Calculated properties

Sr5In5Si (P-6m2) / DFT (r2SCAN) / ρ × λ (worst axis) 58.8 ×10⁻¹⁶ Ω m²
Sr0.938Ni0.062O (Fm-3m), random alloy / DFT (r2SCAN) / mean nearest-neighbor Sr–O bond distance 2.58 Å / mean nearest-neighbor Ni–O bond distance 2.59 Å
K3Li2AuF9 (C2/m) / DFT (r2SCAN) / magnitude of the Au spin magnetic moment with spin-orbit coupling 0.40 Bohr magnetons
Hf5C2 (Cm) / DFT (r2SCAN) / crystallographic density Dx 12.69 g/cc / E_compound − E_competing phases 11 meV per atom / cohesive energy of the solid 7.37 eV/atom / density of states at the Fermi energy 0.34 per eV per atom
RbTl3Br6 (P21/c) / r2SCAN+rVV10 / average net Bader charge per Rb atom 0.85 e / average net Bader charge per Tl atom 0.85 e / average net Bader charge per Br atom -0.57 e
Ti3Hf2C2N3 (R-3m), Sn atom occupying a Hf lattice site, substituted fraction x = 1/8 / DFT-PBEsol / mean density of states in a window of roughly ±0.4 eV centred on EF 0.330 states/eV per atom
ErAgSe2 (P212121) / DFT (r2SCAN) / 44 component of the elastic stiffness tensor in Voigt notation 29.5 GPa / 55 component of the elastic stiffness tensor in Voigt notation 29.4 GPa / 66 component of the elastic stiffness tensor in Voigt notation 23.4 GPa
Cu3CoF8 (P1) / r2SCAN+U / shear elastic modulus 16.4 GPa / Young modulus 44.1 GPa / negative ratio of transverse to axial strain 0.34 / crystallographic density Dx 4.26 g/cc / bulk modulus 25.0 GPa / universal elastic anisotropy index 7.2
zinc-blende indium(III) phosphide / PBE0 / second-order elastic constant C33 102 GPa / second-order elastic constant C44 48.0 GPa / second-order elastic constant C66 48.0 GPa [experiment: C44 45.6 GPa]
Au(111) coating on In2O3(01−12) (corundum type) / r2SCAN+rVV10 with HSE06 band edges / Ec − EF at the interface 0.378 eV
MgIn2O4 (magnesium indium oxide) (P21/m) / DFT (r2SCAN) / formation energy per atom -2.01 eV/atom
Pmmn Cu3Sn(001) on P42/ncm AuBr(001) / r2SCAN+rVV10 with HSE06 band edges (remark: this method failed a lab check: a barrier's change between two metals on one substrate) / Ec − EF at the interface 1.25 eV / EF − Ev at the interface 1.25 eV
Cr5Ge3 (I4/mcm) / DFT (r2SCAN) / formation energy per atom -0.02 eV/atom
(013) Ta4Ni3Os3Rh2 surface (Pm), NM calculation / DFT (r2SCAN) / surface formation energy 2.75 J m⁻²
TaTe2H (R3m) / SCAN (remark: doubtful: it includes the strain energy of another functional's geometry) / formation energy per atom -0.42 eV/atom
NbAg4 (I4/m), biaxially strained by -3% in the (001) plane, cell otherwise fixed / hybrid DFT (HSE06) (remark: without LO-TO splitting) / highest phonon wavenumber at q = 0 (without LO–TO splitting) 206 cm-1